formula, symmetry, case, measured, theory, remark, result
La2Pb6Ca7Ge6Si3O34, "P-6, No. 174", -, -, "r²SCAN, harmonic", -, "upper-to-lower edge frequency ratio of the lowest phonon band gap (r2SCAN, 1 if no gap) 1.03; E_ZPE (r2SCAN) 65.9 meV per atom; lattice vibrational entropy (r2SCAN, T = 298 K) 1317 J/(mol K)"
Au2YSb, "I4/mmm, No. 139", -, -, r²SCAN, -, energy above the convex hull 128 meV per atom; E_coh per atom 4.03 eV/atom; electronic DOS g(E_F) 0.35 per eV per atom; γ_bare 3.28 mJ/(mol K²); D_calc 11.51 g cm⁻³; energy of formation including the spin-orbit interaction -0.648 eV/atom
Pd3NiAg3O8, "C2/m, No. 12", -, -, r²SCAN+U, -, energy above the convex hull 113 meV per atom; electronic DOS g(E_F) 0.24 per eV per atom; γ_bare 8.2 mJ/(mol K²); D_calc 7.46 g cm⁻³
SnSe, "P6_3/mmc, No. 194", -, "SnSe (Pnma): cohesive energy 619 kJ/mol (heats of formation); SnSe (SOL-B): formation enthalpy -22.6 kcal/mol (298 K); SnSe (orthorhombic, Pnma): density 6.18 g/cm³", r²SCAN+rVV10, -, energy above the convex hull 117 meV per atom; E_coh per atom 3.45 eV/atom; electronic DOS g(E_F) 0.17 per eV per atom; γ_bare 0.82 mJ/(mol K²); D_calc 6.05 g cm⁻³; energy of formation including the spin-orbit interaction -0.351 eV/atom
Al2Mg2SrN4, "Cm, No. 8", -, -, r²SCAN, -, heat capacity at constant volume (50 K) 14.4 J/(mol K); heat capacity at constant volume (100 K) 49.5 J/(mol K); heat capacity at constant volume (200 K) 117.0 J/(mol K); heat capacity at constant volume (298 K) 159.3 J/(mol K); heat capacity at constant volume (600 K) 203.4 J/(mol K); heat capacity at constant volume (1000 K) 216.9 J/(mol K)
CdNaK2I6, "P1, No. 1", -, -, r²SCAN+rVV10, -, energy above the convex hull 67 meV per atom; E_coh per atom 2.43 eV/atom; electronic DOS g(E_F) 0.05 per eV per atom; γ_bare 1.2 mJ/(mol K²); D_calc 4.10 g cm⁻³; energy of formation including the spin-orbit interaction -1.111 eV/atom
AlAu3Pd4, "I4/mmm, No. 139", lattice fixed to that of Pd4Zn3Al, -, PBEsol+DMFT, -, electronic specific heat coefficient 3.800 mJ/(mol K²)
Rb5Np2O12, "C2/m, No. 12", -, -, r²SCAN, -, energy above the convex hull 137 meV per atom; E_coh per atom 4.46 eV/atom; electronic DOS g(E_F) 0.35 per eV per atom; γ_bare 15.6 mJ/(mol K²); D_calc 4.83 g cm⁻³; energy of formation including the spin-orbit interaction -2.046 eV/atom
Pd3NiCa2, "R-3m, No. 166", -, -, r²SCAN, -, energy above the convex hull 5 meV per atom; E_coh per atom 4.10 eV/atom; electronic DOS g(E_F) 0.61 per eV per atom; γ_bare 8.64 mJ/(mol K²); D_calc 7.11 g cm⁻³
ZnCa15Sr8Sb16, "Cm, No. 8", -, -, "r²SCAN, harmonic", -, "E_ZPE (r2SCAN) 22.4 meV per atom; lattice vibrational entropy (r2SCAN, T = 298 K) 1672 J/(mol K)"
Ir3La8Te4Se, "R-3m, No. 166", -, -, r²SCAN+rVV10, -, energy above the convex hull 17 meV per atom; E_coh per atom 5.82 eV/atom; electronic DOS g(E_F) 0.68 per eV per atom; γ_bare 25.6 mJ/(mol K²); D_calc 7.73 g cm⁻³; energy of formation including the spin-orbit interaction -1.470 eV/atom
Sr2PdAg3Ga4, P-4m2, -, -, r²SCAN, -, energy above the convex hull 64 meV per atom; E_coh per atom 3.18 eV/atom; electronic DOS g(E_F) 0.50 per eV per atom; γ_bare 11.9 mJ/(mol K²); D_calc 6.87 g cm⁻³
Mo4TaS10, "P1, No. 1", -, -, r²SCAN+rVV10, -, energy above the convex hull 1 meV per atom; E_coh per atom 5.24 eV/atom; electronic DOS g(E_F) 0.23 per eV per atom; γ_bare 8.1 mJ/(mol K²); D_calc 5.42 g cm⁻³; energy of formation including the spin-orbit interaction -1.032 eV/atom
Dy5Si3C, "P6_3/mcm, No. 193", -, -, r²SCAN, -, energy above the convex hull 45 meV per atom; electronic DOS g(E_F) 0.73 per eV per atom; γ_bare 15.48 mJ/(mol K²); D_calc 7.62 g cm⁻³
apatite-type V3Ba5O12Cl, -, -, -, r²SCAN, -, heat capacity at constant volume (50 K) 124 J/(mol K); heat capacity at constant volume (100 K) 244 J/(mol K); heat capacity at constant volume (200 K) 357 J/(mol K); heat capacity at constant volume (298 K) 416 J/(mol K); heat capacity at constant volume (600 K) 485 J/(mol K); heat capacity at constant volume (1000 K) 508 J/(mol K)
NaCl-type ScS, -, -, "Sommerfeld coefficient 5.16 mJ/(mol K²) (below 9 K, from the specific heat, on a polycrystal)", PBEsol with the coupling to phonons, -, Sommerfeld constant γ 4.10 mJ/(mol K²)
In2ScY, "Pmmm, No. 47", -, -, r²SCAN, -, energy above the convex hull 15 meV per atom; E_coh per atom 3.81 eV/atom; electronic DOS g(E_F) 0.55 per eV per atom; γ_bare 5.20 mJ/(mol K²); D_calc 6.20 g cm⁻³
Zr4C2P, "Cmcm, No. 63", -, -, r²SCAN, -, energy above the convex hull 28 meV per atom; E_coh per atom 7.01 eV/atom; electronic DOS g(E_F) 0.30 per eV per atom; γ_bare 4.97 mJ/(mol K²); D_calc 6.29 g cm⁻³
Ta2NiB2, P4/mbm, -, -, r²SCAN, -, energy above the convex hull 76 meV per atom; E_coh per atom 7.27 eV/atom; electronic DOS g(E_F) 0.46 per eV per atom; γ_bare 5.45 mJ/(mol K²); D_calc 13.22 g cm⁻³; energy of formation including the spin-orbit interaction -0.680 eV/atom
CuCo3, "P4/mmm, No. 123", -, -, PBEsol+DMFT, -, electronic specific heat coefficient 40.32 mJ/(mol K²)
Ni4Pt2Co, -, "slab cut parallel to the (100) plane, slab thickness of about 8 Å, surface indexed in the ordered cell", -, PBEsol+DMFT, -, electronic specific heat coefficient 189.98 mJ/(mol K²)
Ga4Ag2Sr3, "C2/m, No. 12", -, -, r²SCAN, -, energy above the convex hull 52 meV per atom; E_coh per atom 2.94 eV/atom; electronic DOS g(E_F) 0.46 per eV per atom; γ_bare 9.72 mJ/(mol K²); D_calc 5.50 g cm⁻³
Rh2LaO5, "Pnma, No. 62", -, -, r²SCAN, -, energy above the convex hull 4 meV per atom; E_coh per atom 5.47 eV/atom; electronic DOS g(E_F) 0.27 per eV per atom; γ_bare 5.12 mJ/(mol K²); D_calc 7.50 g cm⁻³
Ru2BaGe2B, "P4/mmm, No. 123", -, -, r²SCAN, -, energy above the convex hull 58 meV per atom; E_coh per atom 5.21 eV/atom; electronic DOS g(E_F) 0.27 per eV per atom; γ_bare 3.78 mJ/(mol K²); D_calc 7.41 g cm⁻³
Ru2ZrN, "P4/nmm, No. 129", -, -, PBEsol+DMFT, -, electronic specific heat coefficient 15.808 mJ/(mol K²)
Ga5Sc3, "Cmcm, No. 63", -, -, r²SCAN, -, energy above the convex hull 0.0 meV per atom; E_coh per atom 3.94 eV/atom; electronic DOS g(E_F) 0.45 per eV per atom; γ_bare 8.40 mJ/(mol K²); D_calc 5.56 g cm⁻³
Pt2SnVSe8, "C2/m, No. 12", "2D slab, 1-layer slab", -, PBEsol+DMFT, -, electronic specific heat coefficient 20.89 mJ/(mol K²)
SrIn2As2, P63/mmc, -, -, r²SCAN+rVV10, -, heat capacity at constant volume (50 K) 51.0 J/(mol K); heat capacity at constant volume (100 K) 92.5 J/(mol K); heat capacity at constant volume (200 K) 115.0 J/(mol K); heat capacity at constant volume (298 K) 120.0 J/(mol K); heat capacity at constant volume (600 K) 123.5 J/(mol K); heat capacity at constant volume (1000 K) 124.5 J/(mol K)
NpBeAcN3, "P2_1/m, No. 11", -, -, r²SCAN, -, energy above the convex hull 38 meV per atom; E_coh per atom 5.71 eV/atom; electronic DOS g(E_F) 0.03 per eV per atom; γ_bare 0.48 mJ/(mol K²); D_calc 9.37 g cm⁻³; energy of formation including the spin-orbit interaction -1.377 eV/atom
RuTa3, "P4/mmm, No. 123", -, -, r²SCAN, -, lowest zone-centre optic mode frequency (negative when imaginary) 117.0 cm⁻¹; directionally averaged linear coefficient of thermal expansion (CTE) at 300 K 5.573 ppm/°C; Grüneisen coefficient at a temperature of 300 K 1.682; C_P(T = 300 K) 97.40 J/(mol K); entropy at 298.15 K 138.60 J/(mol K)
LiCeNi4, F-43m, -, -, r²SCAN, -, energy above the convex hull 0.0 meV per atom; E_coh per atom 4.30 eV/atom; electronic DOS g(E_F) 1.26 per eV per atom; γ_bare 17.82 mJ/(mol K²); D_calc 7.81 g cm⁻³
amorphous WTi (atomic ratio W:Ti = 51:49), -, -, -, r²SCAN, a learned potential made the glass; some cells are partly ordered, vibrational entropy at 300 K 4.17 k_B per atom; E_ZPE 30.6 meV per atom